At the hybrid DFT (HSE06) level, Co2As2O5 (space group P-1) shows a calculated bandgap of 3.9 eV. At the hybrid DFT (HSE06) level, hexagonal Li8AgBi3 (space group P6_3/mcm, #193) shows a calculated minimum direct band gap of 0.39 eV. According to DFT (r2SCAN), tetragonal KLiPa2S5 (space group I4/mcm, #140) has a V_zz at the K nucleus of -0.44 ×10²¹ V/m², an electric field gradient asymmetry η at the potassium nucleus of 0.00, a magnitude of the K quadrupole coupling constant of 0.640 MHz, a frequency of the uppermost K NQR line of 0.320 MHz, a V_zz at the Li nucleus of -0.077 ×10²¹ V/m² and an electric field gradient asymmetry η at the lithium nucleus of 0.00. At the r2SCAN+rVV10 level, Pnma Ni2Si(101) on R-3 CaSnO3(10-14) (remark: this method failed a lab check: work of separation) shows an ideal work of separation of 1.69 J/m^2. According to hybrid DFT (HSE06), corundum-type Mg4Ta2O9 (space group P-3c1) (+0.75% biaxial strain in the (0001) plane) has an average volume per atom of 11 Å^3/atom. When unstrained Mg4Ta2O9 (P-3c1) is measured, the volume is 10.82 Å³/atom (diffraction). According to DFT (r2SCAN), orthorhombic Y3MgIr3Zn2 (space group Amm2, #38) has a ⟨q_Bader⟩(Y) of 1.68 e, a ⟨q_Bader⟩(Mg) of 1.50 e, a ⟨q_Bader⟩(Ir) of -2.20 e and a ⟨q_Bader⟩(Zn) of 0.02 e. According to DFT (r2SCAN), Zr2ZnGa3 (space group R-3m) has a magnitude of the Zn quadrupole coupling constant of 7.96 MHz, a frequency of the uppermost Zn NQR line of 2.39 MHz, a V_zz at the Ga nucleus of 4.85 ×10²¹ V/m², an electric field gradient asymmetry η at the gallium nucleus of 0.62, a magnitude of the Ga quadrupole coupling constant of 20.0 MHz and a frequency of the uppermost Ga NQR line of 10.6 MHz. At the r2SCAN+rVV10 with HSE06 band edges level, Ni on Mg's site in MgCd4S5 (space group I-4) shows a zero-phonon line for electron capture in charge state +1 of 1.96 eV, a reorganisation energy λ for electron capture by a centre of charge +1 of 0.33 eV, a mean phonon energy ħω for electron capture at q = +1 of 31 meV, a lower bound on the electron–phonon coupling strength (Huang–Rhys S) for electron capture at defect charge +1 of 10.6, a classical barrier for nonradiative electron capture in the +1 charge state of 2.00 eV and a peak photon energy emitted if electron capture by the +1 charge state is radiative of 1.63 eV. According to r2SCAN with HSE06 band edges, La incorporated on the Hg sublattice in tetragonal HgBeSe2 (space group I-42d, #122) (in the growth that favours it most) (remark: further charges may be stable) has a defect formation energy of the +1 charge state for E_F at the valence band edge of 0.59 eV and a defect formation energy of the -1 charge state for E_F at the valence band edge of 4.31 eV. At the r2SCAN+U level, monoclinic K2MnVCl6 (space group P2_1/c, #14) shows an E_VBM − E_VBM(opposite spin) of 2.12 eV and an onset of opposite-spin states above the bottom of the conduction band of 0.43 eV. At the r2SCAN + SOC level, trigonal NaMgInCl6 (space group P-31c, #163) shows a spin-splitting energy ΔE (VB) of 0.00 meV, a spin-splitting parameter α of the valence band of 0.00 eV Å, a conduction-band spin splitting of 0.00 meV and a spin-splitting coefficient α for conduction electrons of 0.00 eV Å. At the DFT (r2SCAN) level, Ca2CuAg (space group Amm2) shows a Ca 3d partial density of states at the Fermi level per eV per Ca atom of 0.53, a Cu 3d partial density of states at the Fermi level per eV per Cu atom of 0.055 and an Ag 4d partial density of states at the Fermi level per eV per Ag atom of 0.031. According to N12, Ru incorporated on the Fe sublattice in monoclinic LiFeAl2O6 (space group C2/m, #12) (1 in 5) (remark: not the ground state; doubtful: it includes the strain energy of another functional's geometry) has a substitution energy E_sub of 0.8 eV. At the HSE06+D3 level, trigonal Ca2In2Se5 (space group P-3m1, #164) shows a calculated bandgap of 1.0 eV. According to r2SCAN+rVV10, non-crystalline B2O3-SiO2-ZrO2 (29.9 mol% B2O3 and 29.9 mol% ZrO2, balance SiO2) (remark: a learned potential made the glass; this method failed its lab check; its conductivities tend to be low) has a κ_AF(100 K) of 0.353 W/(m K), a κ_AF(150 K) of 0.464 W/(m K), a κ_AF(200 K) of 0.540 W/(m K), a κ_AF(250 K) of 0.596 W/(m K), a κ_AF(400 K) of 0.703 W/(m K) and a κ_AF(500 K) of 0.746 W/(m K). According to DFT (r2SCAN), Sr on BAs(110) has an interfacial energy γ of -2.16 J/m^2. At the DFT (r2SCAN) level, orthorhombic Pd2Pt2Cu (space group Immm, #71) shows a local magnetic moment on Pd of 0.24 μB, a local magnetic moment on Pt of 0.18 μB and a local magnetic moment on Cu of 0.05 μB. According to GFN1-xTB (tight binding), WPt3S8 (space group P-3m1) (remark: doubtful: it relaxed to a cell whose proportions differ from the given one's by over 8%) has an average volume per atom of 17 Å^3/atom. At the r2SCAN+rVV10 level, orthorhombic ordered SnTe0.5Se0.5 (space group Pmc2_1, #26) shows an elastic shear modulus of 18 GPa and a Young's modulus (Y) of 44 GPa. According to hybrid DFT (HSE06), Ruddlesden-Popper SrLa2Al2O7 has an average volume per atom of 12 Å^3/atom. According to DFT (r2SCAN), PtCuAl (space group C2/m) has an Im ε_inter at ħω = 3 eV of 11 and an Im ε_inter at ħω = 5 eV of 6.6. At the r2SCAN shifted to the HSE06 gap level, Sr2GaRuO6 (space group Fm-3m) shows a long-wavelength limit of the optical refractive index n_∞ of 2.35, an optical dielectric constant of 5.51, a n(589 nm) of 2.56, a lowest photon energy with direct absorption coefficient α_dir ≥ 1 μm⁻¹ of 2.82 eV, a calculated absorption edge offset above E_g of 0.68 eV and a lowest photon energy with direct absorption coefficient α_dir ≥ 10 μm⁻¹ of 2.92 eV. At the DFT (r2SCAN) level, ZrRh4Ga3 (space group R-3m) (+2% biaxial strain in the (0001) plane, other dimensions held) shows a mean nearest-neighbour (NN) spacing of 2.594 Å, a shortest Zr–neighbor distance in the first coordination shell of 2.729 Å and a longest Zr bond length in the first coordination shell of 3.098 Å. According to DFT (r2SCAN), monoclinic CaP2 (space group P2_1/c, #14) has an elastic shear modulus of 27.0 GPa, a Young's modulus (Y) of 64.8 GPa, a negative ratio of transverse to axial strain of 0.20, a mass density of 2.56 g/cm^3, a hydrostatic bulk modulus of 33.3 GPa and an A_U of 0.54. According to PET-MAD-S 1.6 (machine-learned potential), tetragonal BaZn3Si (space group I4mm, #107) has a G_H of 30.91 GPa, a Hill-averaged Young's modulus of 78.08 GPa, an elastic constant C11 of 95.70 GPa, an elastic constant C12 of 25.60 GPa, an elastic constant C13 of 44.20 GPa and an elastic constant C33 of 74.88 GPa. At the r2SCAN+rVV10 level, orthorhombic NiZrSnS3 (space group Cmcm, #63) shows a K/μ of 1.44, a longitudinal sound velocity v_L of 3.90 km/s, a sound velocity v_T (shear mode) of 2.34 km/s, an average speed of sound of 2.59 km/s, a Debye temperature θ_D of 286 K and a minimum phonon thermal conductivity of 0.66 W/(m K). At the vdW-DF2 level, monoclinic tantalum(IV) chloride (space group C2/m, #12) shows an average volume per atom of 26 Å^3/atom. Experiment gives TaCl4 (C2/m) a volume of 24.57 Å³/atom (diffraction). According to vdW-DF3-opt2, TaNbW8Mo2 (space group Cm) (remark: doubtful: it includes the strain energy of another functional's geometry) has a formation energy of -0.1 eV per atom. At the r2SCAN+rVV10 level, P21/m TaSe3(001) on I4/mmm Bi2O2Se(103) shows a minimum atom–atom distance between film and substrate of 2.45 Å. At the DFT (r2SCAN) level, tetragonal La2ZrRh4As3 (space group P-4m2, #115) shows an electronic DOS at the Fermi energy of 0.60 per eV per atom. According to r2SCAN+rVV10, tetragonal Y5AlTe4 (space group I4/m, #87) has an Im ε_inter at ħω = 0.5 eV of 17, an Im ε_inter at ħω = 0.75 eV of 7.8, an Im ε_inter at ħω = 1 eV of 8.1, an Im ε_inter at ħω = 1.25 eV of 11, an Im ε_inter at ħω = 1.5 eV of 12 and an Im ε_inter at ħω = 2 eV of 8.5. At the DFT (r2SCAN) level, cubic Ba2AmOsO6 (space group Fm-3m, #225) shows a number of electrons in occupied 5p states per Ba atom of 5.9, a barium 5p band centre (filled states only, Fermi level at zero) of -13.13 eV, a number of electrons in occupied 6d states per Am atom of 1.4, an americium 6d band centre (filled states only, Fermi level at zero) of -4.60 eV, a number of electrons in occupied 5f states per Am atom of 6.2 and an americium 5f band centre (filled states only, Fermi level at zero) of -1.16 eV.